DFT (r2SCAN) gives SrIrGe2Si (space group I4mm) a ΔE_hull of 69 meV per atom, an atomization energy per atom of 4.85 eV atom⁻¹, a Fermi-level density of states of 0.33 per eV per atom, an unrenormalized Sommerfeld coefficient γ0 of 3.85 mJ/(mol K²), a density of 7.68 g/cc and a DFT+SOC formation energy of -0.577 eV atom⁻¹.

DFT (r2SCAN) predicts that HfCr2Pt9 (space group P4/mmm) has a ΔE_hull of 1 meV per atom, an atomization energy per atom of 5.98 eV atom⁻¹, a Fermi-level density of states of 0.97 per eV per atom, an unrenormalized Sommerfeld coefficient γ0 of 27.4 mJ/(mol K²), a density of 18.48 g/cc and a DFT+SOC formation energy of -0.587 eV atom⁻¹.

DFT (r2SCAN) predicts that monoclinic IrGa (space group C2/m) has a ΔE_hull of 66 meV per atom, an atomization energy per atom of 5.36 eV atom⁻¹, a Fermi-level density of states of 0.67 per eV per atom, an unrenormalized Sommerfeld coefficient γ0 of 3.16 mJ/(mol K²), a density of 15.34 g/cc and a DFT+SOC formation energy of -0.353 eV atom⁻¹. As measured, IrGa (Pm-3m) has a formation enthalpy of -86.6 kJ/mol (by direct synthesis calorimetry).

DFT (r2SCAN) predicts that monoclinic Pd₆AuZn₃ (space group P2₁/m) has a ΔE_hull of 14 meV per atom, an atomization energy per atom of 3.68 eV atom⁻¹, a Fermi-level density of states of 0.28 per eV per atom, an unrenormalized Sommerfeld coefficient γ0 of 6.6 mJ/(mol K²), a density of 11.73 g/cc and a DFT+SOC formation energy of -0.433 eV atom⁻¹.

DFT (r2SCAN) predicts that CuGaSn (space group R-3m) has a ΔE_hull of 88 meV per atom, an atomization energy per atom of 3.32 eV atom⁻¹, a Fermi-level density of states of 0.33 per eV per atom, an unrenormalized Sommerfeld coefficient γ0 of 2.34 mJ/(mol K²), a density of 7.36 g/cc and a DFT+SOC formation energy of 0.012 eV atom⁻¹.

DFT (r2SCAN) predicts that MgMoPd6 (space group P4/mmm) has a ΔE_hull of 5 meV per atom, an atomization energy per atom of 4.28 eV atom⁻¹, a Fermi-level density of states of 0.34 per eV per atom, an unrenormalized Sommerfeld coefficient γ0 of 6.40 mJ/(mol K²) and a density of 10.5 g/cc.

r²SCAN+rVV10 predicts that orthorhombic Ag₂SnGeTe₄ (space group Fmm2) has a ΔE_hull of 73 meV per atom, an atomization energy per atom of 3.05 eV atom⁻¹, a Fermi-level density of states of 0.01 per eV per atom, an unrenormalized Sommerfeld coefficient γ0 of 0.16 mJ/(mol K²), a density of 6.01 g/cc and a DFT+SOC formation energy of -0.057 eV atom⁻¹.

DFT (r2SCAN) predicts that monoclinic Ca₂RhGa (space group P2₁/m) has a ΔE_hull of 39 meV per atom, an atomization energy per atom of 3.66 eV atom⁻¹, a Fermi-level density of states of 0.51 per eV per atom, an unrenormalized Sommerfeld coefficient γ0 of 4.76 mJ/(mol K²) and a density of 4.28 g/cc.

DFT (r2SCAN) predicts that tetragonal Hf₃Rh₂Pd (space group P4/mmm) has a ΔE_hull of 73 meV per atom, an atomization energy per atom of 6.46 eV atom⁻¹, a Fermi-level density of states of 0.78 per eV per atom, an unrenormalized Sommerfeld coefficient γ0 of 10.98 mJ/(mol K²), a density of 13.38 g/cc and a DFT+SOC formation energy of -0.791 eV atom⁻¹.

DFT (r2SCAN) predicts that orthorhombic RuRh₂Al₈ (space group Immm) has a ΔE_hull of 70 meV per atom, an atomization energy per atom of 4.83 eV atom⁻¹, a Fermi-level density of states of 0.27 per eV per atom, an unrenormalized Sommerfeld coefficient γ0 of 6.9 mJ/(mol K²) and a density of 5.36 g/cc.

DFT (r2SCAN) predicts that TiV6Mn2 (space group C2/m) has a ΔE_hull of 38 meV per atom, an atomization energy per atom of 4.42 eV atom⁻¹, a Fermi-level density of states of 0.92 per eV per atom, an unrenormalized Sommerfeld coefficient γ0 of 19.44 mJ/(mol K²) and a density of 6.66 g/cc.

DFT (r2SCAN) gives cubic Cu₃Sn (space group Pm-3m) a ΔE_hull of 74 meV per atom, an atomization energy per atom of 3.66 eV atom⁻¹, a Fermi-level density of states of 0.27 per eV per atom, an unrenormalized Sommerfeld coefficient γ0 of 2.56 mJ/(mol K²), a density of 9.15 g/cc and a DFT+SOC formation energy of 0.075 eV atom⁻¹. In experiments on Cu3Sn (phase not stated), the density is 8.9 g/cm³ (298 K). In experiments on Cu3Sn (phase not stated), the formation enthalpy is -8 kcal/mol (298 K).